[HSE06 fit to orders] O'3-NaNiO2 (C2/m), transition: either: HSE06 Weiss constant from a fit to ordered spin states = 0.0 K [expt.: Curie-Weiss temperature = 36 K (from the magnetic susceptibility, on a powder)]